Formula & Symmetry & Method & Remark & Formation energy [eV atom⁻¹] & expt. \\
\hline
TlSrMnBr$_5$ & C2/c & r²SCAN+U+rVV10 & - & -1.5 & - \\
LuIn$_2$ & P6/mmm & SevenNet-l3i5 (machine-learned potential) & - & -0.3 & - \\
CdIn$_2$Se$_2$Te$_2$ & C2 & optB88-vdW & - & -0.4 & - \\
Heusler Rh2MnGe & Fm-3m & vdW-DF2 & - & -0.3 & - \\
Cd4Zn4S3Se5 & P3m1 & HSE & - & -0.8 & - \\
NbNiIr & Pnma & r²SCAN & - & -0.4 & - \\
In$_3$GaS$_2$Se$_4$ & P1 & r²SCAN & - & -0.7 & - \\
Cu$_2$HgSnSTe$_3$ & Cm & r²SCAN & - & -0.2 & - \\
GdPt & Pnma & r²SCAN+rVV10 & - & -1.3 & formation enthalpy = -218.6 kJ/mol (powder, direct synthesis calorimetry) \\
Sr3SeS2 & Immm & r²SCAN+rVV10 & - & -2.4 & - \\
Ti2F13 & P-1 & r²SCAN+rVV10 & - & -2.3 & - \\
orthorhombic AgNbO$_3$ & Pbcm & r²SCAN & - & -2.1 & - \\
Co$_2$CuAg$_4$Al & P4mm & BEEF-vdW & doubtful: it includes the strain energy of another functional's geometry & 0.2 & - \\
RbScC2S5O & P1 & r²SCAN & - & -0.9 & - \\
Fe$_{16}$SnSi$_{15}$O$_{48}$ & P1 & r²SCAN+U & - & -2.4 & - \\
Hf4TiPt3 & Cmmm & DFT-LDA & doubtful: it includes the strain energy of another functional's geometry & -0.7 & - \\